{"formula": "Hf3Ag", "sg": "P4/mmm", "xc": "r2SCAN", "minimum optical phonon frequency ω_min at the Γ point (imaginary modes negative) [1/cm]": 86.81, "ab-plane electron-phonon resistivity at 300 K [μΩ-cm]": 39.19, "phonon contribution to the c-axis resistivity at 300 K [μΩ-cm]": 61.48, "λ_ep": 0.414, "electronic mean free path ℓ at 300 K [nm]": 4.854}
{"formula": "Ca2AuO2I", "sg": "R-3m", "xc": "HSE06+BSE", "E_b (lowest direct exciton) [eV]": 0.747, "reflectance R at λ = 589 nm [%]": 16.91, "optical constant n at 589 nm": 2.397}
{"formula": "SrV2H6", "sg": "P6/mmm", "xc": "r2SCAN", "E_f [eV/atom]": -0.4}
{"formula": "GdTi4C2O4", "sg": "P2/m", "case": "element: O", "xc": "r2SCAN", "average O 1s screening shift [eV]": 0.62}
{"formula": "1T-platinum(IV) sulfide", "sg": "P-3m1", "case": "under +2.25% shear between [1-100] and [0001]", "xc": "LDA", "remark": "doubtful: it relaxed to a cell whose proportions differ from the given one's by over 8%", "strain energy [meV atom⁻¹]": 1.415, "shear stress τ [GPa]": 1.197}
{"formula": "AgHg2AlSe4", "sg": "I-42m", "xc": "r2SCAN+rVV10", "dν/dP of the highest-wavenumber mode [cm-1/GPa]": 8.7, "−d ln ω_max/d ln V": 1.43, "γ_min for phonon modes with ω ≥ 50 cm-1": -0.3, "bulk modulus B [GPa]": 57}
{"formula": "yttrium oxyfluoride", "sg": "Pnma", "case": "Pm replacing Y", "xc": "r2SCAN with HSE06 band edges", "remark": "further charges may be stable; 4f levels left out", "(-/0) CTL above the VBM [eV]": 6.15, "(-/0) CTL below the CBM [eV]": 0.51, "(3-/-) CTL above the VBM [eV]": 6.24, "(3-/-) CTL below the CBM [eV]": 0.41, "(4-/3-) CTL above the VBM [eV]": 6.38, "(4-/3-) CTL below the CBM [eV]": 0.27}
{"formula": "PtSi2", "sg": "Fm-3m", "xc": "HSE06", "V/N [Å³ per atom]": 16}
{"formula": "Fe2CrSe4", "sg": "P-1", "xc": "r2SCAN", "distance between the nearest iron and selenium atoms [angstrom]": 2.42, "distance between the nearest chromium and selenium atoms [angstrom]": 2.55}
{"formula": "lutetium orthovanadate", "sg": "Cmcm", "xc": "r2SCAN", "electron effective mass along [100] [m0]": 0.97, "electron mass parallel to the b-axis [m0]": 1.6, "effective electron mass in the c direction [m0]": 2.5}
{"formula": "RbCrVO3F3", "sg": "Pnma", "xc": "r2SCAN+U", "theoretical bandgap energy [eV]": 1.8}
{"formula": "epsilon-iron(III) oxide-hydroxide", "sg": "Pmn21", "xc": "r2SCAN+U", "highest lattice vibrational frequency [1/cm]": 3156, "frequency of the uppermost LO branch as q → 0 [1/cm]": 3156, "phonon band center [1/cm]": 702, "Debye characteristic temperature from the first moment of the phonon spectrum [K]": 1346, "largest phonon band gap [1/cm]": 1839, "ZPVE [meV atom⁻¹]": 130.5}
{"formula": "RuPt5", "sg": "P4/mmm", "xc": "r2SCAN", "E_f [eV/atom]": 0.0}
{"formula": "BiInWO6", "sg": "P-31c", "case": "holes", "xc": "r2SCAN + spin-orbit coupling", "300 K Seebeck coefficient when doped to 1e+18 carriers per cubic centimeter [uV/K]": 412, "300 K Seebeck coefficient when doped to 1e+19 carriers per cubic centimeter [uV/K]": 221, "300 K Seebeck coefficient when doped to 1e+20 carriers per cubic centimeter [uV/K]": 71, "300 K Seebeck coefficient when doped to 1e+21 carriers per cubic centimeter [uV/K]": 41}
{"formula": "Ce6CdSi2S14", "sg": "P3", "xc": "r2SCAN", "distance between the nearest silicon and sulfur atoms [angstrom]": 2.10, "distance between the nearest cadmium and sulfur atoms [angstrom]": 2.68, "distance between the nearest cerium and sulfur atoms [angstrom]": 2.87}
{"formula": "Tm3Mg11", "sg": "Immm", "case": "(011)-oriented surface", "xc": "r2SCAN", "specific surface energy [J/m²]": 0.8}
{"formula": "La6ON5", "sg": "C2/m", "xc": "r2SCAN", "C44 [GPa]": 71.3, "C55 [GPa]": 71.0, "C66 [GPa]": 69.9, "C15 [GPa]": -1.9, "C25 [GPa]": 1.9, "C35 [GPa]": 0.0}
{"formula": "CNTSe", "sg": "P1", "xc": "r2SCAN shifted to the HSE06 gap", "theoretical absorption threshold measured from the band-gap energy [eV]": 0.00, "optical absorption edge at 10 μm⁻¹ (direct transitions only) [eV]": 1.07, "optical absorption coefficient for vertical transitions at a wavelength of 589 nm [per μm]": 46, "ideal solar cell efficiency for a 0.5 μm thick absorber with direct absorption only [%]": 31.9}
{"formula": "Cu2ZnSiTe2Se2", "sg": "Fmm2", "xc": "HSE06", "theoretical direct gap E_g^dir [eV]": 1.04, "theoretical energy gap including spin-orbit interaction [eV]": 0.83}
{"formula": "LuNi2B2C", "sg": "I4/mmm", "case": "+1.5% uniaxial strain along [001]", "experiment": "unstrained LuNi2B2C (I4/mmm): plasma energy 4 eV (quoted from Bommeli et al. 1997), plasma energy 3.3 eV (in the basal plane, infrared reflectance)", "xc": "PBEsol", "N(E) within ~0.2 eV of E_F [states/eV per atom]": 0.508, "Drude plasma energy ħω_p averaged over directions [eV]": 4.675, "intraband plasma frequency ω_p (E ∥ ab) [eV]": 4.681, "Drude plasma energy ħω_p along the c axis [eV]": 4.662, "ρ_0λ averaged over transport directions [10⁻¹⁶ Ω m²]": 9.670, "ρλ perpendicular to the c-axis [10⁻¹⁶ Ω m²]": 9.811}
{"formula": "a-LiTaO (atomic ratio Li:Ta:O = 20:20:60)", "xc": "r2SCAN+rVV10", "remark": "a learned potential made the glass", "glass-limit thermal conductivity at 300 K from Cahill's formula [W/(m K)]": 0.84, "Cahill-Pohl minimum thermal conductivity at high temperature [W/(m K)]": 0.91, "longitudinal speed of sound [km/s]": 4.10, "shear wave velocity [km/s]": 2.29}
{"formula": "La4RhZn3", "sg": "P4/mmm", "xc": "r2SCAN", "resistivity–mean free path product along the worst axis [×10⁻¹⁶ Ω m²]": 22.6}
{"formula": "Zr2Rh on BP(110)", "xc": "r2SCAN with HSE06 band edges", "remark": "this method failed its lab check", "barrier height Φ_Bn [eV]": 1.04, "barrier height Φ_Bp [eV]": 0.91}
{"formula": "CeAl4C4", "sg": "I4/m", "xc": "r2SCAN shifted to the HSE06 gap", "n(0)": 3.75, "ion-clamped dielectric constant": 14.1, "optical constant n at 589 nm": 3.59, "double refraction at long wavelengths": 0.049, "birefringence at 589 nm": 0.079, "optical absorption edge at 1 μm⁻¹ (direct transitions only) [eV]": 1.10}